DFT results

r²SCAN+rVV10 run on amorphous Hf oxynitride with 35% N (remark: a learned potential made the glass; this method failed its lab check; its conductivities tend to be low) finished: Allen–Feldman thermal conductivity κAF at T = 100 K = 0.420 W m-1 K-1, Allen–Feldman thermal conductivity κAF at T = 150 K = 0.568 W m-1 K-1, Allen–Feldman thermal conductivity κAF at T = 200 K = 0.682 W m-1 K-1, Allen–Feldman thermal conductivity κAF at T = 250 K = 0.766 W m-1 K-1, Allen–Feldman thermal conductivity κAF at T = 400 K = 0.905 W m-1 K-1, Allen–Feldman thermal conductivity κAF at T = 500 K = 0.948 W m-1 K-1
r2SCAN meta-GGA run on lanthanum(III) tungstate (C2/c) finished: first-order pressure coefficient of the electronic gap = 19.0 meV/GPa, calculated band-gap deformation potential dE_g/d ln V = -1.19 eV, calculated hydrostatic deformation potential of the lowest direct gap (dE/d ln V) = -1.13 eV, bulk modulus −V(∂P/∂V) = 62.4 GPa; vs experiment: bulk modulus 63.4 GPa (powder, diamond-anvil-cell XRD to 6 GPa)
r2SCAN meta-GGA run on Pd5CuZn2 (Pbam) finished: imaginary dielectric function ε2 (interband only) at 0.5 eV = 78, imaginary dielectric function ε2 (interband only) at 0.75 eV = 75, imaginary dielectric function ε2 (interband only) at 1 eV = 46, imaginary dielectric function ε2 (interband only) at 1.25 eV = 29, imaginary dielectric function ε2 (interband only) at 1.5 eV = 25, imaginary dielectric function ε2 (interband only) at 2 eV = 17
r²SCAN+rVV10 run on selenium tetrafluoride(012) surface (P2₁2₁2₁) (remark: perhaps lowered by a distortion) finished: surface formation energy = 0.42 J/m^2
r²SCAN+rVV10 run on CsMgInAs₂ (C2/m) finished: electron m* (∥ b) = 0.11 m_e, electron effective mass at 18° from the normal to the bc plane = 0.28 m_e, effective electron mass at 18° to the c direction = 0.33 m_e
r²SCAN+rVV10 with HSE06 band edges run on InAlSb₂ (P4̄m2), native Al interstitial, at the allowed chemical potentials that minimize its formation energy (remark: further charges may be stable) finished: defect formation enthalpy with the Fermi energy at midgap = 2.35 eV
r2SCAN meta-GGA run on strontium disulfide(101) surface (I4/mcm), terminated by a half-occupied layer of Sr over S finished: average surface stress (fxx + fyy)/2 (positive in tension) = 0.6 N/m
HSE06 hybrid DFT run on In₃Ga₂Al₂As₇ (R3m), lattice parameters set to In₃Ga₂Al₂Sb₇ values finished: calculated band-gap energy = 0.00 eV
r²SCAN with HSE06 band edges run on CuMg₂AlSe₄ (I4̄2m), N substitutional on Se, at the allowed chemical potentials that minimize its formation energy (remark: further charges may be stable) finished: charge-state 0 formation energy (EF at the VB maximum) = 2.84 eV, charge-state -1 formation energy (EF at the VB maximum) = 3.58 eV
r2SCAN meta-GGA run on MgSbAsO₆ (P3̄1c), absolute temperature 600 K finished: median speed of heat-carrying phonons along the lowest-κ direction = 2.1 km s⁻¹, median lifetime of heat-carrying phonons along the direction of lowest thermal conductivity = 5.4 ps
r²SCAN+U run on Cs2RbPuCl6 (P21/c) finished: E_hull = 8 meV atom⁻¹, theoretical density = 3.54 g/cm³
PET-OMat-S (machine-learned potential) run on FeMn₃B₂ (Fmm2), biaxially strained by -1% in the (001) plane finished: lowest zone-centre optic mode frequency (negative when imaginary) = 230.4 cm⁻¹
r2SCAN meta-GGA run on SrCa₂Ag₃ (P4/mmm) finished: unscreened Drude plasma energy = 5.58 eV, lowest principal unscreened plasma frequency = 5.23 eV, lowest plasmon frequency = 7.18 eV, LSPR quality factor −ε′/ε″ (λ = 633 nm) = 0.34, solar absorptance αs (opaque) = 33 %, luminous transmittance of a 10 nm thick film = 42 %
r²SCAN+U run on lithium chromium oxide (R3̄m) finished: volume = 8.8 Å^3/atom
r²SCAN+rVV10 run on C26H32N2O8 (P-1) finished: C11 = 18.3 GPa, C12 = 9.5 GPa, C13 = 7.7 GPa, C22 = 18.5 GPa, C23 = 11.1 GPa, C33 = 22.8 GPa
r2SCAN meta-GGA run on Co₃Ni₂Ir₂ (C2/m) finished: electronic DOS at the Fermi energy = 0.74 per eV per atom
r²SCAN+U run on Li₂Ni₇O₈ (P3̄m1) finished: calculated minimum direct energy gap = 3.64 eV
r2SCAN meta-GGA run on NaMg₂V₃O₁₀ (P1̄) finished: Pugh's ratio B/G = 2.01, longitudinal acoustic velocity = 6.38 km s⁻¹, speed of sound (transverse waves) = 3.49 km s⁻¹, average sound velocity = 3.89 km s⁻¹, Debye temperature TD = 499 K, minimum phonon thermal conductivity = 1.4 W m-1 K-1
PET-OMat-S (machine-learned potential) run on TaWZr₂C₄ (P2/m) finished: lowest zone-centre optic mode frequency (negative when imaginary) = 87.91 cm⁻¹
HSE12s run on YTiNi (Pnma) finished: calculated band-gap energy = 0.00 eV
HSE06 hybrid DFT run on C₇H₉CuNO₇P₂ (P1̄) finished: maximum absolute local magnetic moment on Cu (atomic-sphere integration) = 0.76 μB
r²SCAN+U shifted to the HSE06 gap run on Mg30ZnTiO32 (P4/mmm) finished: calculated offset of the absorption onset above the band gap = 4.00 eV, direct absorption edge (α = 10 μm⁻¹) = 6.35 eV, optical absorption coefficient for vertical transitions at a wavelength of 589 nm = 0.0091 per μm, ideal solar conversion efficiency of a 0.5 micron thick PV cell without phonon-assisted absorption = 0.6 %
DFT (PBEsol) run on Ag₂HgGeS₂Te₂ (C2), -4.5% strain along the [010] axis, no transverse cell relaxation finished: lowest zone-centre optic mode frequency (negative when imaginary) = 22.68 cm⁻¹
r²SCAN+rVV10 with HSE06 band edges run on tetragonal Si₃Ge(112) [diamond structure (110)]/rhombohedral Sr₂NBr(101̄4) heterojunction finished: VBO (film relative to the substrate) = 0.65 eV, CBO (film relative to the substrate) = -1.41 eV
HSE06 hybrid DFT run on TiMnTe₄ (P3̄m1), strained +0.75% in shear between [112̄0] and [0001] finished: net magnetization = 0.52 μB per atom
r2SCAN meta-GGA run on Pt₄Ge₃Si (Pm) finished: Pt 5d projected DOS at the Fermi level (states/eV per Pt atom) = 0.19, Ge 4s projected DOS at the Fermi level (states/eV per Ge atom) = 0.075, Ge 4p projected DOS at the Fermi level (states/eV per Ge atom) = 0.17, Si 3p projected DOS at the Fermi level (states/eV per Si atom) = 0.15
rMS-RPBEl run on neptunium diboride (P6/mmm) finished: density of states within about 0.4 eV of the Fermi energy = 0.983 states/eV per atom, maximum local spin moment = 1.789 μB
r²SCAN+rVV10 run on CuPd(110) on Nb-ended Nb2AlC(0001) (211 MAX structure) (remark: this method failed its lab check) finished: work of separation (WoS) = 4.69 J/m^2, Wad (capped at 2γ_metal) = 3.90 J/m^2, equilibrium wetting angle θeq = 0 degrees
MACE-MPA-0 (machine-learned potential) run on Pb₃Nb₂HfO₉ (P3̄m1) finished: G_Hill = 51.25 GPa, Young's modulus (Voigt–Reuss–Hill average) = 138.6 GPa, stiffness matrix element C11 = 220.4 GPa, stiffness matrix element C12 = 116.1 GPa, stiffness matrix element C13 = 131.2 GPa, stiffness matrix element C33 = 212.2 GPa
r2SCAN meta-GGA run on Ti₂NbCN₂ (R3m) finished: volume = 10.1 Å^3/atom
HSE06 hybrid DFT run on alpha-alumina (R3̄c), missing Al atom complexed with a F substitutional on O (remark: v_Al can rearrange into a lower defect) finished: Eb for (F_O-V_Al)× from F_O• + V_Al′ (positive means attraction) = 1.61 eV, Eb for (F_O-V_Al)′ from F_O• + V_Al′′ (positive means attraction) = 1.70 eV, Eb for (F_O-V_Al)′′ from F_O• + V_Al′′′ (positive means attraction) = 1.83 eV
r²SCAN+U run on ZnVSF₅ (P1̄) finished: C24 = -0.8 GPa, C25 = -4.4 GPa, C26 = 12.5 GPa, C34 = -6.5 GPa, C35 = -11.5 GPa, C36 = 0.4 GPa